Formula, Symmetry, Case, Functional, Remark, Result, experiment
amorphous Si33.33O66.67, -, "selenium-for-oxygen substitution, ⟨…⟩ over sites", r²SCAN, the same calculation in HSE06 failed its lab check; a learned potential made the glass, (+/2+) charge transition level above the VBM -0.45 eV; (0/+) charge transition level above the VBM 1.09 eV; (-/0) charge transition level above the VBM 6.39 eV, -
yttrium aluminum oxide (YAlO3), Pmc21, -, N12, -, ε_∞ (isotropic average) 3.808; n_∞ (orientational average) 1.951, "YAlO3 (Pnma): refractive index = 1.95 (298 K, Ce-activated); YAlO3 (orthorhombic distorted perovskite (Pbnm), Pnma): electronic permittivity = 3.625 (single crystal, along b, 300 K, spectroscopic ellipsometry)"
L12 PtCu3, -, -, r²SCAN, -, lowest optical phonon frequency at Γ (imaginary shown as negative) 138.7 cm-1, -
monolayer phosphorene stacked on monolayer HfS3, -, -, HSE06 with r²SCAN's spin-orbit shift, -, calculated bandgap of HfS3 1.94 eV; calculated bandgap of phosphorene 1.55 eV, -
MnFeRh6 intermetallic, P4/mmm, -, r²SCAN, -, electric field gradient V_zz at Mn -0.54 ×10²¹ V/m²; electric field gradient asymmetry η at the manganese nucleus 0.00; magnitude of the Mn quadrupole coupling constant 4.28 MHz; highest Mn NQR frequency 1.29 MHz; electric field gradient V_zz at Fe -1.01 ×10²¹ V/m²; electric field gradient asymmetry η at the iron nucleus 0.00, -
YInSTe, R3m, -, LDA, -, electron band mass 0.52 m_0, -
Sr2Ir3Zn2 intermetallic, C2/m, -, r²SCAN, -, total magnetic moment per atom 0.00 μB per atom, -
strontium iron vanadium oxide (Sr2FeVO6), P4/mmm, -, r²SCAN+U, -, C11 299 GPa; C12 107 GPa; C13 103 GPa; C33 276 GPa; C44 105 GPa; C66 114 GPa, -
rubidium uranium chloride (Rb3UCl6), P21/c, -, HSE06, -, largest unsigned sphere-projected magnetic moment among uranium sites 2.72 μ_B, -
3R-MoSe2, -, "missing selenium atom, Wyckoff site 3a, (x, y, z) = (0, 0, 0.42), atomic chemical potentials minimizing the defect formation energy", r²SCAN+rVV10 with HSE06 band edges, -, E_form at the VBM (q = +1) 2.31 eV; E_form at the VBM (q = 0) 1.85 eV; E_form at the VBM (q = -1) 2.71 eV; E_form at the VBM (q = -2) 3.99 eV, -
iron rhodium selenide (FeRhSe2), P-4m2, "sheet, 1-layer slab", r²SCAN+D3(BJ), -, cleavage energy E_cl 0.48 J/m², -
BaMgB2O5, C2, -, HSE12s, -, lowest optical phonon frequency at Γ (imaginary shown as negative) 106.3 cm-1, -
Eu2H3I, P-3m1, -, HSE06, -, calculated energy gap 1.36 eV, -
amorphous Sn33.33O66.67, -, "interstitial hydrogen, ⟨…⟩ over sites", r²SCAN, the same calculation in HSE06 failed its lab check; a learned potential made the glass; only 1 of 6 sites gave a value, (-/+) charge transition level above the VBM 2.04 eV, -
rubidium lithium uranium bromide (Rb3Li2UBr9), P-3m1, -, r²SCAN+U, -, Rb 4p electron count per atom (filled states) 6.0; barycentre of the filled part of the Rb 4p band referenced to the valence band edge E_v -9.90 eV; U 6d electron count per atom (filled states) 2.3; U 5f electron count per atom (filled states) 2.8; barycentre of the filled part of the U 5f band referenced to the valence band edge E_v -0.80 eV; Br 4p electron count per atom (filled states) 5.5, -
Rb2SiF2Cl4, C2/m, -, r²SCAN+SOC, -, heat of formation -2.32 eV per atom, -